Compound & Space group & Case & Theory & Remark & V/N [Å^3/atom] & measured \\
\hline
trigonal ZrSnSSe₃ & P3m1, trigonal & P = 2 GPa & LDA & - & 23 & - \\
rhombohedral YInSe₂ & R3̄m, rhombohedral & - & r2SCAN+rVV10 & - & 28 & - \\
rhombohedral DyTmGeI₂ & R3m, rhombohedral & - & r2SCAN+rVV10 & - & 32 & - \\
B2 ScCu & Pm-3m & - & PET-OMat (a learned potential that was trained on PBE), at its own relaxed structure and not DFT's & - & 17 & volume = 17.26 Å³/atom (diffraction) \\
tetragonal Cs₂SnPbBr₆ & P4/m, tetragonal & - & HSE06 & - & 41 & - \\
orthorhombic ordered Si₀.₅Ge₀.₅ & Imm2, orthorhombic & biaxially strained by -1.6% in the (001) plane & Tersoff (force field) & - & 22 & - \\
triclinic Tl₄Sn₅S₁₂ & P1̄, triclinic & - & r2SCAN+rVV10 & - & 25 & volume = 25.54 Å³/atom (293 K, diffraction) \\
cubic TaRuNi₄ & F4̄3m, cubic & - & HISS & doubtful & 12 & - \\